First-principles data

BaPdIn in Pbcm
functional: DFT-r2SCAN
worst-axis resistivity scaling figure of merit ρ0 × λ: 94.8 ×10⁻¹⁶ Ω m²

Sr2PdPtN2 in Pmmm
functional: DFT-r2SCAN
remark: metallic, and in good metals electrons carry most of the heat
B/G: 2.21
speed of sound (longitudinal): 4.66 km/s
shear wave velocity: 2.47 km/s
average elastic wave velocity vm: 2.76 km/s
θ_Debye: 309 K
κL,min: 0.76 W m⁻¹ K⁻¹

BaAl(BO3)F2 in P-62c
functional: DFT-r2SCAN
cell volume per atom: 12 A^3/atom
experiment: BaAl(BO3)F2 (P63/m): volume 12.12 Å³/atom (diffraction)

BaRh6Ge4 in P-6m2
functional: DFT-r2SCAN
R at λ = 450 nm: 49 %
R at λ = 550 nm: 54 %
R at λ = 633 nm: 58 %
R at λ = 650 nm: 58 %

MgNi6Si6 in P6/mmm
functional: DFT-r2SCAN
abs. cross section per particle volume (small sphere in water, 400–700 nm): 15 μm²/μm³
abs. cross section per particle volume (small sphere in water, 700–1350 nm): 5.1 μm²/μm³

erniggliite (Tl2SnAs2S6), calculated at 300 K
functional: r2SCAN+rVV10
phonon thermal conductivity (κph): 0.68 W m⁻¹ K⁻¹
isotope-pure lattice thermal conductivity (LTC): 0.68 W m⁻¹ K⁻¹
phonon thermal conductivity κph in grains of size 100 nm: 0.62 W m⁻¹ K⁻¹
lattice heat diffusivity: 0.44 mm²/s
volumetric specific heat at constant volume: 1.52 MJ/(m³ K)
heat-capacity-weighted mean anharmonic linewidth relative to frequency (%): 6.0

VAuGa2 in P4/mmm
functional: r2SCAN+SOC
orbital moment per V atom (M ∥ c): -0.024 μ_B
m_orb(V) for M ∥ a: -0.019 μ_B

MoNbAl6 in C2/m
functional: AM05
calculated band-gap energy: 0.0 eV

TiV2Ir5 in Pbam
functional: DFT-r2SCAN
Ti atomic magnetic moment μ(Ti): 0.10 μ_B
V atomic magnetic moment μ(V): 0.51 μ_B

Gd2Si2O7 in C2/m, +1.5% biaxial strain in the (100) plane, other dimensions held
functional: DFT-r2SCAN
lowest optical-branch frequency at the BZ center (negative for an imaginary mode): 78.86 cm⁻¹

ScZrTi2As2 in I4mm, cell parameters taken from ScZrTi2Sb2
functional: TM
average DOS within approximately ±0.2 eV of the Fermi level: 0.828 states/eV per atom

CaMgBi2 in I4/mmm
functional: r2SCAN+rVV10
n(Bi 6s) per atom summed over filled states: 1.9
occupied Bi 6s band centre relative to EF: -10.87 eV
n(Bi 6p) per atom summed over filled states: 4.2
occupied Bi 6p band centre relative to EF: -2.40 eV

glassy Hf2Si2N2O5, boron at an interstitial site
functional: DFT-HSE06
remark: this method missed its lab check in oxides; a learned potential made the glass; only 3 of 6 sites gave a value
std. dev. over sites, vertical level vs. VBM, +1 → +2: 0.80 eV

Nb4GaB in Cmcm
functional: DFT-r2SCAN
magnetic moment: 0.0 μB per atom

TlLa2FeO6 in P21/c
functional: r2SCAN+U
principal component of the electric field gradient at the thallium site: 4.33 ×10²¹ V/m²
Tl quadrupolar asymmetry parameter ηQ: 0.88

La2RhSn3 in Cm
functional: DFT-r2SCAN
n(La 5d) per atom summed over filled states: 2.2
occupied La 5d band centre relative to EF: -2.02 eV
n(La 4f) per atom summed over filled states: 0.2
occupied La 4f band centre relative to EF: -1.45 eV
n(Rh 4d) per atom summed over filled states: 8.4
occupied Rh 4d band centre relative to EF: -2.25 eV

BiRhSe in P213, fluorine at the selenium position, under the most favorable growth conditions for the defect
functional: r2SCAN with HSE06 band edges
remark: further charges may be stable
E_f(q = +1, EF = E_VBM): 1.03 eV
E_f(q = 0, EF = E_VBM): 1.71 eV

Ca2ZnSnO5 in Cmc21, calculated at 600 K
functional: DFT-r2SCAN
median mean free path of heat carriers: 3.9 nm
v_median of heat-carrying phonons: 2.7 km/s
median relaxation time τ of the heat carriers: 1.5 ps

diamond (C)
functional: AM05
calculated minimum direct band gap: 5.580 eV
experiment: smallest direct gap 7.4 eV (diamond, 298 K)

AlTaO4 in I41md
functional: DFT-r2SCAN
Al RMS displacement per axis at 0 K: 0.044 Å
Ta RMS displacement per axis at 0 K: 0.027 Å
O RMS displacement per axis at 0 K: 0.051 Å

CuP4S3I in Cmce
functional: r2SCAN+rVV10
calculated derivative of the smallest direct gap with respect to ln V: 2.46 eV
bulk modulus under hydrostatic loading: 15.2 GPa

SrPdGa in Pbcm
functional: DFT-r2SCAN
ΔEf: -0.7 eV per atom

YbBr2 in Pnnm
functional: r2SCAN+rVV10
n(Yb 5d) per atom summed over filled states: 1.0
VBM-referenced center of mass of the occupied Yb 5d partial DOS: -5.69 eV
n(Yb 4f) per atom summed over filled states: 14
VBM-referenced center of mass of the occupied Yb 4f partial DOS: -0.11 eV
n(Br 4p) per atom summed over filled states: 5.3
VBM-referenced center of mass of the occupied Br 4p partial DOS: -5.40 eV

CaSn4Se6 in P1
functional: r2SCAN+rVV10
electron DOS effective mass: 2.3 m0
CB effective density of states at 300 K: 8.5e+19 cm⁻³
CB1–CB2 separation: 0.85 eV
hole effective mass mh*: 0.46 m0
hole density-of-states effective mass: 0.94 m0
valence-band effective DOS at 300 K: 2.3e+19 cm⁻³

Bi2TeO6 in P21/c, gadolinium at the bismuth position
functional: r2SCAN with HSE06 band edges
emission FWHM at 300 K for electron capture in charge state +1: 0.64 eV

Sr5Zn2Sn5 in C2/m
functional: DFT-r2SCAN
mean Bader atomic volume of strontium: 21.7 Å³
mean Bader atomic volume of zinc: 23.5 Å³
mean Bader atomic volume of tin: 45.3 Å³

Pd8ZnAl2 in Immm
functional: DFT-r2SCAN
R at λ = 450 nm: 58 %
R at λ = 550 nm: 60 %
R at λ = 633 nm: 60 %
R at λ = 650 nm: 61 %

C12H24Br2CaN6O7 in C2
functional: r2SCAN+rVV10 and r2SCAN
centre wavenumber of the strongest Raman band: 3509 cm⁻¹
area percentage of the strongest Raman peak: 7
Raman efficiency of the strongest peak: 47 ×10⁻⁹ per cm per sr
total Raman scattering efficiency: 680 ×10⁻⁹ per cm per sr
average high-frequency dielectric constant ε∞: 2.59

B5As3Sb2 in C2, selenium at the antimony position, 1 out of 6
functional: DFT-HSE06
calculated widest gap in the density of states around EF: 1.509 eV
calculated HOMO-LUMO gap: 0.000 eV

NaMgBN2 in I-4m2
functional: PET-OMAD-S (machine-learned potential)
elastic tensor component C44: 9.54 GPa
Voigt-Reuss-Hill Poisson ratio ν_VRH: 0.389

MgV8O20 in Pm
functional: r2SCAN+rVV10
cell volume per atom: 12 A^3/atom

NaLi3B2F10 in C2/m
functional: DFT-r2SCAN
remark: doubtful: two programs disagree under PBEsol
c-axis length: 5.462 Å